{"compound": "C10H5ClO3", "space_group": "P-1", "method": "r2SCAN+rVV10", "electron density-of-states effective mass [m_e]": 8.4, "effective density of states at the conduction band edge at 300 K [cm^-3]": 6.1e+20, "splitting between the lowest and second-lowest conduction bands [eV]": 0.02, "hole mass [m_e]": 19, "hole DOS mass mdh [m_e]": 14, "effective valence band density of states (300 K) [cm^-3]": 1.3e+21}
{"compound": "Ga6La2Ba", "space_group": "P6/mmm", "method": "DFT (r2SCAN)", "unscreened Drude plasma energy [eV]": 2.83, "minimum unscreened plasma energy over polarizations [eV]": 2.63, "first (lowest) plasmon energy [eV]": 11.90, "fraction of incident sunlight absorbed by an opaque specimen [%]": 52, "daylight transmittance of a 10 nm film [%]": 31, "width of the energy range where the principal components of Re ε differ in sign [eV]": 0.00}
{"compound": "wurtzite mercuric telluride", "method": "optB88-vdW", "second-order elastic constant C44 [GPa]": 8.70, "Voigt-Reuss-Hill Poisson ratio ν_VRH": 0.365, "longitudinal sound velocity vl (polycrystalline) [km/s]": 2.590, "transverse sound velocity vt of the polycrystalline aggregate [km/s]": 1.195, "elastic Debye temperature θD [K]": 119.6, "experiment": "HgTe (F-43m): Poisson's ratio 0.344 (isotropic average of measured elastic constants), longitudinal speed of sound 2.76 km/s (298 K), Debye temperature 142.8 K (from elastic constants, limit T to 0 K)"}
{"compound": "c-boron arsenide", "system": "boron–arsenic divacancy (VB–VAs)", "method": "hybrid DFT (HSE06)", "remark": "v_As–v_B can rearrange into a lower defect; v_As(+1) can rearrange into a lower defect", "binding energy (p-type limit, EF = Ev, energy cost of separating the pair) [eV]": 1.88}
{"compound": "W2CoLi2O8", "space_group": "P-1", "method": "r2SCAN+U", "24 component of the elastic stiffness tensor in Voigt notation [GPa]": 8.7, "25 component of the elastic stiffness tensor in Voigt notation [GPa]": 11.3, "26 component of the elastic stiffness tensor in Voigt notation [GPa]": 4.8, "34 component of the elastic stiffness tensor in Voigt notation [GPa]": 5.4, "35 component of the elastic stiffness tensor in Voigt notation [GPa]": 8.0, "36 component of the elastic stiffness tensor in Voigt notation [GPa]": 7.2}
{"compound": "Ba3Ga5", "space_group": "Cmcm", "method": "DFT (r2SCAN)", "bulk resistivity times mean free path along the axis where the product is largest [×10⁻¹⁶ Ω m²]": 56.0}
{"compound": "cubic AlP (110)/cubic AlAs (110) stack", "method": "hybrid DFT (HSE06)", "VBO (AlP relative to AlAs) [eV]": -0.72}
{"compound": "BaCu2GeS4", "space_group": "P3121", "method": "r2SCAN+rVV10", "largest principal value of the r2SCAN BTE lattice thermal conductivity tensor at 300 K [W/(m·K)]": 2.18}
{"compound": "V6ZnSb", "space_group": "Pm-3", "method": "DFT-PBEsol", "mean atomic volume [Å^3/atom]": 14}
{"compound": "tetragonal TiAl3 (112)/orthorhombic InPO4 (011)", "method": "r2SCAN+rVV10", "minimum interfacial distance [Å]": 1.84, "interfacial dipole shift [eV]": -1.94}
{"compound": "Mn2Sb3O6Cl", "space_group": "P2/c", "method": "r2SCAN+U+rVV10", "dNN(Sb–O) [Å]": 1.92, "dNN(Mn–O) [Å]": 2.04, "dNN(Mn–Cl) [Å]": 2.69}
{"compound": "CaSe2O5 (calcium diselenite)", "space_group": "Pbca", "method": "r2SCAN shifted to the HSE06 gap", "a-axis refractive index at 589 nm": 1.79, "index of refraction along b at a wavelength of 589 nm": 1.92, "index of refraction along c at a wavelength of 589 nm": 1.93}
{"compound": "Hf2YF11", "space_group": "Ibam", "system": "at 300 K", "method": "DFT (r2SCAN)", "third-order force as a percentage of the second-order force for classical thermal displacements": 16, "percentage share of four-phonon interactions in the scattering of heat-conducting phonons": 21, "coherence contribution to lattice thermal conductivity in percent": 44}
{"compound": "La4Ba3S9", "space_group": "R3", "method": "TASK", "calculated energy band gap [eV]": 3.6}
{"compound": "orthorhombic NdGaO3 (100)/cubic AlP (110)", "method": "r2SCAN+rVV10", "ideal work of separation [J/m2]": 2.10, "minimum interfacial distance [Å]": 1.82, "interfacial dipole shift [eV]": -1.79}
{"compound": "Li2Rb3F6", "space_group": "Fmmm", "method": "DFT (r2SCAN)", "magnetization M [μB per atom]": 0.1}